Simulation summary

We ran DFT (r2SCAN) on Ca₅F₂N₄Ti (space group Amm2) and found that its number of 3d electrons per titanium atom in filled states is 2.6, its VBM-referenced center of mass of the occupied Ti 3d partial DOS is -1.72 eV, its number of 2p electrons per nitrogen atom in filled states is 4.6, its VBM-referenced center of mass of the occupied N 2p partial DOS is -1.08 eV, its number of 2p electrons per fluorine atom in filled states is 5.8 and its VBM-referenced center of mass of the occupied F 2p partial DOS is -6.50 eV. When Mg2SeS (space group P-4m2) is calculated with hybrid DFT (HSE06), the computed electronic band gap is 3.81 eV. When Sr3HoRhO6 (space group R-3c) is calculated with DFT (r2SCAN) (remark: without LO-TO splitting), the highest optical phonon frequency at Γ is 584 cm⁻¹. We ran r²SCAN+D3, Reuss's bound, as under hydrostatic pressure on β-GaS (space group P63/mmc) and found that its bulk elastic modulus is 29 GPa. In the lab, it shows a bulk modulus of 37 GPa. We ran DFT (r2SCAN) on the barium rhodium tin antimonide Ba₂Rh₄Sn₃Sb (space group P4̄m2) and found that its total spin magnetic moment with spin-orbit coupling is 0.25 μB per formula unit. We ran HSE06 + SOC on electron carriers in lithium strontium antimonide Li₄Sr₃Sb₄ (space group Immm) and found that its Seebeck coefficient S at T = 900 K and doping concentration 1e+18 cm⁻³ is -11 μV/K, its Seebeck coefficient S at T = 900 K and doping concentration 1e+19 cm⁻³ is -14 μV/K, its Seebeck coefficient S at T = 900 K and doping concentration 1e+20 cm⁻³ is -43 μV/K and its Seebeck coefficient S at T = 900 K and doping concentration 1e+21 cm⁻³ is -38 μV/K. We ran DFT (r2SCAN) on Ba₂Mn₃O₂Sb₂ (space group I4/mmm) and found that its computed electronic band gap is 0.00 eV. We ran DFT (r2SCAN) on the indium sulfide In₁₁S₁₆ (space group P4̄m2) and found that its E_f is -0.75 eV/atom. When Sn-119 Mossbauer data on intermetallic Ce₃Sn (space group Pm3̄m) is calculated with DFT (r2SCAN), the Sn IS vs. CaSnO₃ or SnO₂ is 1.75 mm/s and the tin quadrupole splitting Δ is 0.00 mm/s. We ran MACE-MPA-0 (machine-learned potential) on Ag₃AsSe₃ (space group R3c) and found that its atomic volume is 25.3 Å3/atom. In the lab, it shows a volume of 23.06 Å³/atom (diffraction). We ran r²SCAN with HSE06 band edges on silicon on the magnesium site in CdMgP₄Si₂ (space group I4̄) and found that its spectral width of the emission at T = 300 K (h⁺ capture, initial q = +1) is 0.34 eV. When intermetallic LaPt₄In₄ (space group P6₃/mmc) is calculated with DFT (r2SCAN), the average QTAIM atomic volume of La is 20.0 Å3, the average QTAIM atomic volume of Pt is 23.7 Å3 and the average QTAIM atomic volume of In is 18.6 Å3. We ran r²SCAN+rVV10 on Te₅₈Sb₄₂ glass (remark: a learned potential made the glass) and found that its average Z*(Sb) is 3.18 e and its average Z*(Te) is -2.30 e. We ran r²SCAN+rVV10 on the thallium protactinium neptunium selenide Tl₂PaNp₂Se₆ (space group C2/m) and found that its E_above_hull is 35 meV per atom, its cohesive energy E_c is 4.84 eV/atom, its mass per unit volume is 7.43 g/cm^3 and its formation energy with SOC is -1.331 eV/atom. We ran r²SCAN+rVV10 on KF·2H2O (space group Pmc21) and found that its avg. on-site spring constant k of K is 47 N/m, its avg. on-site spring constant k of O is 539 N/m, its avg. on-site spring constant k of H is 267 N/m and its avg. on-site spring constant k of F is 62 N/m. We ran r²SCAN+rVV10 shifted to the HSE06 gap on C6H15ClN2O (space group P21) and found that its long-wavelength limit of the optical refractive index n_∞ is 1.58, its ε_inf is 2.51, its index of refraction n for 589 nm light is 1.60, its static electronic birefringence is 0.064, its Δn at 589 nm is 0.068 and its Abbe value is 56. When chalcopyrite AlCuSe₂ (space group I4̄2d) is calculated with DFT (r2SCAN), the vibrational contribution to the free energy at 50 K is 34 meV per atom, the vibrational contribution to the free energy at 100 K is 30 meV per atom, the vibrational contribution to the free energy at 200 K is 11 meV per atom, the vibrational contribution to the free energy at 298 K is -19 meV per atom, the vibrational contribution to the free energy at 600 K is -152 meV per atom and the vibrational contribution to the free energy at 1000 K is -387 meV per atom. We ran r²SCAN+U on MoO(PO4) (space group Cc) and found that its E_f is -2.25 eV/atom. When STe₅ (space group P1) is calculated with r²SCAN+D3(BJ), the bulk elastic modulus is 19 GPa. We ran r²SCAN+U on In2PuCl6 (space group P21/c) and found that its plutonium site moment is 3.90 μB. When the silver zinc oxide Ag₂ZnO₂ (space group P4₃2₁2) is calculated with DFT (r2SCAN), the nearest-neighbour bond length d(Zn–O) is 1.95 angstrom and the nearest-neighbour bond length d(Ag–O) is 2.15 angstrom. When BiF₇Ga₂O (space group Imm2) is calculated with DFT (r2SCAN), the elastic constant C11 is 168 GPa, the elastic constant C12 is 49.2 GPa, the elastic constant C13 is 27.8 GPa, the elastic constant C22 is 160 GPa, the elastic constant C23 is 23.8 GPa and the elastic constant C33 is 103 GPa. We ran DFT (r2SCAN) on Y2Ni3GaGe4 (space group P-4m2) and found that its elastic constant C11 is 185 GPa, its elastic constant C12 is 62.9 GPa, its elastic constant C13 is 105 GPa, its elastic constant C33 is 169 GPa and its elastic constant C66 is 49.1 GPa. When Au4Zn2In (space group R-3m) is calculated with DFT (r2SCAN), the number of 5p electrons per indium atom in filled states is 2.7 and the normalized first moment of the occupied In 5p projected density of states about E_F is -3.92 eV.